Calculated properties

## Cu6AlGe (space group Pmm2)
DFT-r2SCAN results
energy below which phonons contribute half of the electrical resistivity at 77 K: 14 meV

## Na3IrB (space group P4/nmm)
DFT-r2SCAN results
mean interband contribution to Im ε between 800 and 2500 nm: 3.7
mean absorption cross section per unit volume of a small sphere in water at wavelengths from 700 to 1350 nm: 11.6 μm² per μm³
mean absorption cross section per unit volume of a small sphere in water at wavelengths from 400 to 700 nm: 62.4 μm² per μm³

## Co4Nb2O9 (space group P-3c1)
HSE06+D3 results
remark: D3 may have made this false
μ_spin(Co): 2.60 Bohr magnetons
experiment: ordered moment = 2.52 μB (for Co, the larger of two Co sites' moments, at 5 K, by neutron diffraction, on a powder)

## SrV2O6 (space group C2/m), Si on V's site
r2SCAN with HSE06 band edges results
remark: The perfect crystal gains by a distortion that a defect or a carrier set off in another calculation, so it is probably unstable at 0 K, and these numbers are for the undistorted form
ZPL position for electron capture by a center of charge 0: 2.62 eV
reorganization energy for electron capture by the q = 0 defect: 0.94 eV
mean energy of the phonons coupled to electron capture by a center of charge 0: 66 meV
lower limit of the Huang-Rhys parameter for electron capture at q = 0: 14.1
peak emission energy E_em for electron capture at charge 0 (if radiative): 1.68 eV